Computed values

Calculations on a Zn monovacancy (V_Zn) in cubic MgZn3Se4 in P-43m with r2SCAN with HSE06 band edges yield a transition level above valence band (-1/-2) of 1.26 eV and a transition level below conduction band (-1/-2) of 1.37 eV.
With DFT-HSE06, we obtain for monoclinic FePSe in P2_1/c a calculated band gap of 0.9 eV.
With r2SCANh, we obtain for trigonal Y2ScN3 in P-3m1 a net magnetic moment of 0.0 μB per atom.
With r2SCAN+U, we obtain for tetragonal Li2TlCoO4 in I-42m a hole mass (in the ab plane) of 2.4 m_e and a hole mass (along c) of 8.3 m_e.
Calculations on chalcopyrite silver aluminium telluride with DFT-r2SCAN yield a lattice constant a of 6.377 Å and a lattice constant c of 12.079 Å. In experiments on it, a = 6.29, c = 11.83 Å (experiment).
Calculations on monoclinic Li3Ni2OsO6 in C2/m with r2SCAN+U yield a formation energy of -1.7 eV per atom.
Calculations on InMo3Se3 in P63/m with HSE06 + spin-orbit coupling yield a undoped Seebeck coefficient with scattering by density of states (600 K) of -4 μV/K and a undoped Seebeck coefficient with scattering by density of states (900 K) of -2 μV/K.
With TASK, we obtain for Al5P2As3 in Imm2 (remark: doubtful) a mean electron effective mass of 0.31 electron masses.
Calculations on Au5Al3 in P4/mmm with DFT-r2SCAN yield a bulk modulus of 142 GPa.
Calculations on Cd substituting for Al in Fe3Co4Al in P4/mmm (1 in 4) with DFT-PBEsol (remark: doubtful) yield a spin polarisation near the Fermi level of -41.34 %.
With DFT-r2SCAN, we obtain for Ti4AlAsN2 in P-6m2 a reflectance (450 nm) of 54 %, a reflectance (550 nm) of 54 %, a reflectance (633 nm) of 52 % and a reflectance (650 nm) of 52 %.
With r2SCAN+U, we obtain for Mn5Ti3O16 in Cm an energy above hull of 86 meV/atom and a density of 4.42 g/cm³.